Computed values

Crystal & Symmetry & Case & Theory & Result & experimental value \\
\hline
C$_{4}$H$_{20}$Cl$_{6}$Ir$_{2}$O$_{6}$ & P$\bar{1}$ & - & HSE06+D3 & lattice constant a 7.132 Å; lattice constant b 7.414 Å; lattice constant c 8.595 Å; density 3.001 g/cm³; mean distance to the nearest neighbour 1.286 Å; shortest distance from C to its first shell of neighbours 1.080 Å & a = 7.144, b = 7.488, c = 8.636 Å (single crystal, 100 K, single-crystal X-ray diffraction, on the paper's own axes) \\
SnSi$_{4}$Ge$_{5}$ & R3m & - & DFT-r2SCAN & lattice constant a 3.999 Å; lattice constant c 49.16 Å; density 4.348 g/cm³; mean distance to the nearest neighbour 2.417 Å & - \\
Ba$_{2}$LaZrO$_{6}$ & C2/m & external pressure of 12 GPa & DFT-r2SCAN & lattice constant a 10.36 Å; lattice constant b 5.941 Å; lattice constant c 6.125 Å; density 6.493 g/cm³; mean distance to the nearest neighbour 2.184 Å; shortest distance from Zr to its first shell of neighbours 2.056 Å & - \\
Sr2SnSe5 & P21212 & - & LAK & lattice constant a 12.297 Å; lattice constant b 17.029 Å; lattice constant c 8.832 Å & a = 12.057, b = 16.583, c = 8.639 Å (293 K, diffraction, on the paper's own axes) \\
Ru$_{3}$Ir$_{2}$Co$_{5}$ & P3m1 & Fe dopant on a Co site (site 1 of 5), 6.67% Fe substitution & DFT-PBEsol & lattice constant a 2.633 Å; lattice constant c 20.44 Å; mean distance from the doped site to its 12 nearest neighbours 2.541 Å; change in volume per atom 0.146 % & - \\
SnGe$_{2}$Te$_{3}$ & P2$_{1}$/m & - & DFT-PBEsol & lattice constant a 6.323 Å; lattice constant b 4.133 Å; lattice constant c 13.21 Å; density 6.277 g/cm³; mean distance to the nearest neighbour 2.788 Å; β of the conventional cell 97.41 ° & - \\
L10 MnPd & P4/mmm & As substituting for Pd, 1 in 16 & DFT-r2SCAN & lattice constant a 2.857 Å; lattice constant c 3.649 Å; mean distance from the doped site to its 12 nearest neighbours 2.785 Å; change in volume per atom 0.093 % & - \\
Sr$_{5}$Au$_{4}$Ge & P4/mmm & La dopant on a Sr site (site 3 of 3), 1 out of 20 & DFT-r2SCAN & lattice constant a 3.795 Å; lattice constant c 19.23 Å; mean distance from the doped site to its 8 nearest neighbours 3.244 Å; change in volume per atom -0.310 % & - \\